When PrPt₂ in Fd3̄m, #227 is calculated with HSE06 (remark: 4f levels left out), the computed bandgap energy is 0.00 eV. As measured, BiTaO4 (phase not stated) has a band gap of 2.7 eV. We ran DD-r2SCANH with spin-orbit coupling on BiTaO4 in C2/c and found that its computed bandgap energy is 4.12 eV. When barium calcium carbonate in P1̄, #2 is calculated with HSE06, the computed bandgap energy is 6.72 eV. When NaLaGeSe₄ in P2₁, #4 is calculated with r2SCAN+rVV10, the computed bandgap energy is 1.95 eV. We ran r2SCAN on HfTi2W3N6 in P3m1 (+1% biaxial strain in the (0001) plane) and found that its computed bandgap energy is 0.00 eV. We ran PBE on Na₄(N₃)I₃ in P3̄m1, #164 and found that its computed bandgap energy is 1.54 eV. We ran r2SCANh on Li₂MgCdAs₂ in P4̄m2, #115 and found that its computed bandgap energy is 1.80 eV. We ran HSE06 on CsCdScTe₃ in Cmcm, #63 and found that its computed bandgap energy is 1.85 eV. We ran PBEsol on Ti₂NiCu in P4/mmm, #123 and found that its computed bandgap energy is 0.00 eV. In the lab, unstrained Cu2O (cuprite, Pn-3m) shows a band gap of 2.17 eV. We ran PBE0 on Cu2O in Pn-3m (-1% biaxial strain in the (001) plane) and found that its computed bandgap energy is 2.70 eV. Measurements on BiZn2VO6 (P-1) find a band gap of 2.4 eV (powder, diffuse reflectance). We ran r2SCAN on BiZn₂VO₆ in P1̄, #2 and found that its computed bandgap energy is 3.02 eV. We ran PBEsol on L12 TiZn₃ and found that its computed bandgap energy is 0.00 eV.